Calculated properties

Q: What does r²SCAN+rVV10 give for the Ru-Ga-Al compound RuGaAl [I4mm]?
A: The mass per unit volume is 8.01 g/cm^3, the formation energy with respect to competing phases is 30 meV per atom, the cohesive energy is 5.07 eV/atom and the total DOS at the Fermi energy is 0.05 per eV per atom.

Q: What does r²SCAN, from the optical spectrum give for BiTh$_2$SbN$_2$ [Pccm] (wavelength: 1064, thickness: 10)?
A: The conduction-electron plasma energy is 5.71 eV.

Q: What does r2SCAN give for the Cu-Be-Al compound Cu$_4$Be$_3$Al [Im$\bar{3}$m]?
A: The V/N is 10.5 Å³/atom.

Q: What does r²SCAN+rVV10 give for ordered Cd$_{0.5}$Zn$_{0.5}$O [I$\bar{4}$2d]?
A: The ΔH$_f$ is -1.42 eV/atom.

Task: estimate the SCAN result for MgGeAs$_2$ [P3m1].
Answer: ΔH$_f$ -0.20 eV/atom

Task: estimate the PBE result for B1 HoSe.
Answer: V/N 23.5 Å³/atom
In experiments on it, the volume is 22.74 Å³/atom (diffraction).

Q: What does PBE give for the magnesium chloride MgCl$_2$ [P$\bar{3}$m1]?
A: The net spin moment is 0.00 Bohr magnetons per atom.

Task: estimate the r²SCAN+U+rVV10 result for the cesium molybdenum chloride CsMoCl$_3$ [Cmcm].
Answer: stabilization energy of the best altermagnetic state over the best non-altermagnetic state 0.4 meV per magnetic atom, avg. altermagnetic splitting ΔE$_{avg}$ 0.010 eV and maximum altermagnetic spin splitting 0.04 eV